First-principles data

HfLu4O8 (Cmc21) by PBE0 => calculated energy band gap 6.35 eV
Co4LiGaGe2 (P4/mmm) by r²SCAN => calculated energy band gap 0.00 eV
LuPo2Rb (R-3m) by HSE06 => calculated energy band gap 1.76 eV
GaAlS3 (Cc) by HSE06 => calculated energy band gap 3.34 eV
BiErO3 (R3c) by HSE06 (remark: 4f levels left out) => calculated energy band gap 4.44 eV
Al3CoNi2 (P4/mmm), on the lattice of CoNi2Ga3 by r²SCAN => calculated energy band gap 0.00 eV
Cs3Er2LaSe6 (C2/m) by HSE06 (remark: 4f levels left out) => calculated energy band gap 2.70 eV
silicon phosphide (SiP) (R-3m) by HSE06 => calculated energy band gap 1.10 eV [experiment: SiP (Cmc21): band gap = 1.71 eV]
MgSSe3Zn3(010) surface (Cm), 6.0 Å film by r2SCAN+D4 => calculated energy band gap 3.00 eV
BiSbTe3 (R3m) by vdW-DF-cx => calculated energy band gap 0.08 eV
BaBi2O6Sr2 (I4/mmm) by r²SCAN => calculated energy band gap 0.84 eV
Ca2CrO6Sb (P21/m) by HSE06 => calculated energy band gap 3.42 eV
CTi6 (P-31m), on the lattice of Sc6C by HSE06 => calculated energy band gap 0.00 eV
BiCu2InSe4 (I-42m) by HSE06 => calculated energy band gap 1.29 eV
ZnSnAsP (I-42d), random solid solution by HSE06 => calculated energy band gap 1.22 eV
AlLa12Sn3 (P4/mmm), on the lattice of La12Zn3Al by r2SCAN+SOC => calculated energy band gap 0.00 eV
Sc2SeSi (R-3m), +3% uniaxial strain along [11-20] by WC => calculated energy band gap 0.00 eV
tetragonal calcium titanium oxide perovskite, -1.5% uniaxial strain along [110] by GW (G0W0 from HSE06) => calculated energy band gap 4.43 eV [experiment: unstrained CaTiO3 (Pnma): band gap = 3.51 eV (powder, 295 K, UV-vis)]
BaSrSi3O8 (P21/c) by HSE06 => calculated energy band gap 6.12 eV
Mg6RuO8 (Fm-3m) by HSE06 => calculated energy band gap 2.03 eV
NiSc, film with its surfaces parallel to the (110) planes, about 9 Å thick, with Cu for the outermost Ni by PBEsol => calculated energy band gap 0.00 eV
SiTc3 (Immm) by r²SCAN => calculated energy band gap 0.00 eV
AgMgO2 (Cmmm) by r²SCAN => calculated energy band gap 0.00 eV
TlAgCeCl6 (P-31c) by r2SCAN+rVV10 => calculated energy band gap 0.60 eV